Computed values

Calculations on orthorhombic ordered Sn0.5Ge2.5C in Cmm2 (at 2 GPa) with HSE yield an atomic volume of 17.7 Å3/atom.
With r²SCAN, we obtain for hexagonal Co3Ge in P63/mmc an atomic volume of 11.3 Å3/atom.
Calculations on hexagonal ScV2 in P6/mmm (+3% biaxial strain in the (0001) plane) with CHGNet 0.3.0 (machine-learned potential) yield an atomic volume of 17.5 Å3/atom.
Calculations on FeCo5Al4 in P4/mmm (at 20 GPa) with EAM (force field) yield an atomic volume of 11.4 Å3/atom.
Calculations on tetragonal CaScSb in I4/mmm with r2SCAN+rVV10 yield an atomic volume of 27.4 Å3/atom.
Calculations on B2 silver fluoride with PBE0 yield an atomic volume of 13.6 Å3/atom. Experiment gives AgF (Fm-3m) a volume of 14.89 Å³/atom (diffraction).
With r²SCAN, we obtain for cubic In4C3 in I-43d an atomic volume of 19.2 Å3/atom.
With r2SCAN+rVV10, we obtain for hexagonal molybdenum ditelluride in P-6m2 an atomic volume of 26.1 Å3/atom. As measured, MoTe2 (P63/mmc) has a volume of 24.96 Å³/atom (diffraction).
Calculations on orthorhombic ordered MgSn0.5Ge0.5O3 in Amm2 (2 + 2 superlattice) with rigid-ion Morse (force field) yield an atomic volume of 10.2 Å3/atom.
With r²SCAN, we obtain for orthorhombic La2Sc3Si4 in Pnma an atomic volume of 22.2 Å3/atom.
With PET-OMat-S (machine-learned potential), we obtain for tetragonal ordered In0.5Ga0.5As0.5P0.5 in P-4m2 (-1.5% uniaxial strain along [001]) an atomic volume of 24.9 Å3/atom.
With r²SCAN, we obtain for NiPdAg in P4/nmm an atomic volume of 14.2 Å3/atom.
With r2SCAN+U, we obtain for hexagonal PuO(CO3) in P63/mmc an atomic volume of 14.9 Å3/atom.
With EAM (force field), we obtain for Cu3Co in Pm-3m an atomic volume of 11.6 Å3/atom.
With r2SCAN+rVV10, we obtain for BaCaAu4Bi2 in R-3m an atomic volume of 25.0 Å3/atom.
With rVV10, we obtain for triclinic C6Al2Cl10N2S4 in P-1 an atomic volume of 21.6 Å3/atom. In the lab, it shows a volume of 22.63 Å³/atom (293 K, diffraction).
With PET-OMAD-S (machine-learned potential), we obtain for orthorhombic ordered Hf0.5Ti1.5Ge in Fmm2 an atomic volume of 16.6 Å3/atom.
With GGA-PBEsol, we obtain for Cs2NaLaBr4Cl2 in I4/mmm an atomic volume of 36.0 Å3/atom.
Calculations on orthorhombic Hf2AuNi in Amm2 with SevenNet-0 (machine-learned potential) yield an atomic volume of 18.2 Å3/atom.
With r²SCAN, we obtain for tetragonal HfFeAl5 in P4/mmm (at 10 GPa) an atomic volume of 14.8 Å3/atom.
Calculations on NTe2O in P-1 with r2SCAN+D3(BJ) yield an atomic volume of 20.0 Å3/atom.
Calculations on BSb in F-43m with r²SCAN yield an atomic volume of 18.0 Å3/atom.
With HSE, we obtain for hexagonal yttrium fluoroselenide in P-6m2 an atomic volume of 18.1 Å3/atom. When YSeF (Pnma) is measured, the volume is 21.28 Å³/atom (diffraction).
With r²SCAN, we obtain for triclinic RbMo2O4 in P1 an atomic volume of 14.1 Å3/atom.